First-principles data

[r2SCAN] ScRhAs (Pnma): ħω_p = 2.74 eV, r.m.s. Fermi speed = 2.50 ×10⁵ m/s, ρ·λ = 18.9 ×10⁻¹⁶ Ω m², lowest plasma frequency ωp = 1.87 eV, Drude plasma energy (maximum over directions) = 3.15 eV, ρ × λ (best axis) = 14.6 ×10⁻¹⁶ Ω m²
[r2SCAN] Ba2Au6AlSi (Immm): cell volume per atom = 24.5 Å³/atom
[the study of adsorption in HSE06 (starting from r2SCAN's structures)] Sc2GeO5(2 0 -1) (C2/c), slab: large: hybrid-DFT (HSE06) adsorption energy for *O = 3.29 eV
[r2SCAN] K2TiSi6O15 (P21): cell volume per atom = 13.6 Å³/atom [measured: volume = 13.58 Å³/atom (293 K, diffraction)]
[r2SCAN+rVV10 with HSE06 band edges] BaHCl(001) on a MgSe2(100) substrate: valence band step from MgSe2 to BaHCl = -1.76 eV, conduction band step from MgSe2 to BaHCl = 0.01 eV
[r2SCAN] LaCo2Si (P63/mmc): net magnetic moment μ = 0.70 μB per atom
[MACE-MPA-0 (machine-learned potential)] Y2TeO6 (I-42m): cell volume per atom = 14.8 Å³/atom [measured: Y2TeO6 (P212121): volume = 13.08 Å³/atom (293 K, diffraction)]
[r2SCAN] chalcopyrite CuGaTe2 (I-42d) (remark: doubtful: the differences between the cells may be largely numerical noise or rounding): direction-averaged CLTE at 300 K = 9.261 10⁻⁶/K [measured: linear thermal expansion coefficient = 6.9 10⁻⁶/K (chalcopyrite, 300 K)]